According to r²SCAN, tetragonal NdNiSb₂ in P4/nmm has a main component Vzz of the EFG tensor at Ni of 0.72 ×10²¹ V/m², a ηQ(Ni) of 0.00, a magnitude of e²qQ/h at the Ni site of 2.82 MHz and a highest NQR transition frequency for Ni of 1.41 MHz.

At the r²SCAN+rVV10 level, orthorhombic NiPTe in Pbcn shows a number of 3d electrons per nickel atom in filled states of 8.9, a centroid of the occupied Ni 3d PDOS (EF = 0) of -2.31 eV, a number of 3p electrons per phosphorus atom in filled states of 3.5, a centroid of the occupied P 3p PDOS (EF = 0) of -4.76 eV, a number of 5s electrons per tellurium atom in filled states of 1.8 and a centroid of the occupied Te 5s PDOS (EF = 0) of -12.09 eV.

According to r²SCAN, orthorhombic NpAm₂N₄ in Pbam has a magnetic moment of 0.00 μB per atom.

According to PBEsol+DMFT, Mg2Ni10As3P in C2 has a largest persistent d-electron local moment in the paramagnet of 0.103 μ_B, a largest equal-time local magnetic moment of any d shell of 0.993 μ_B and a m*/m_band of 1.365.

According to HSE, monoclinic MgMn₄Ta₄Nb₄O₂₄ in P2 has a calculated lowest direct bandgap of 1.36 eV.

According to an estimate of Ce³⁺'s light (PBEsol ΔSCF and a learned potential's force constants, scaled to measurement), tetragonal Y₃Si₆N₁₁ in P4bm has an estimated Eem (Ce³⁺, 5d→4f) of 1.96 eV.

At the LDA level, tetragonal Cr₂Rh₃ in I4/mmm (sheared by +2.25% between the [110] and [001] axes) shows a N(E) within ~0.2 eV of EF of 1.014 states/eV per atom.

According to r²SCAN, orthorhombic ScFeSi₂ in Cmce has a magnetic moment of 0.01 μB per atom.

According to optB88-vdW, monoclinic PdAuIn₃ in P2/m (m/n superlattice, m = 1, n = 1) has a N(E) within ~0.4 eV of EF of 0.311 states/eV per atom.

At the r²SCAN level, monoclinic Mg₄Ag₅Ga₂ in C2/m shows a wavelength of the dip in R(λ) of 600 nm and a reflectivity at the dip of 69 %.

At the r²SCAN+rVV10 level, tetragonal KNaIr₄Zn₂Ge₄ in P4mm shows a magnetic moment of 0.00 μB per atom.

Experimentally, AgBr (Fm-3m) has a formation enthalpy of -100.37 kJ/mol (298 K). According to vdW-DF2, rocksalt silver bromide in Fm-3m has a formation energy per atom of -0.46 eV atom⁻¹.

At the HSE level, interstitial O in HfV2O7 in Pa-3 shows an ε(2+/+) − Ev of 0.59 eV, an Ec − ε(2+/+) of 3.56 eV, an ε(+/0) − Ev of 1.62 eV, an Ec − ε(+/0) of 2.53 eV, an ε(0/2−) − Ev of 2.49 eV and an Ec − ε(0/2−) of 1.65 eV.

According to r²SCAN+rVV10 shifted to the HSE06 gap, monoclinic Cs₃KTh₂S₆ in C2/m has a photon energy hν at the 1 per micron onset of direct absorption of 3.65 eV, a calculated onset energy in excess of the band gap Eg of 0.74 eV, a photon energy hν at the 10 per micron onset of direct absorption of 4.01 eV, an α_direct at λ = 589 nm of 0.00 per μm and an ideal solar cell efficiency for a 0.5 μm thick absorber with direct absorption only of 1.9 %.

According to r²SCAN, rhombohedral CdTeF₆ in R-3 has an electron band mass of 0.88 m_0.

According to r²SCAN, orthorhombic SrCo₂GeN in Cmcm has a magnetic moment of 0.00 μB per atom.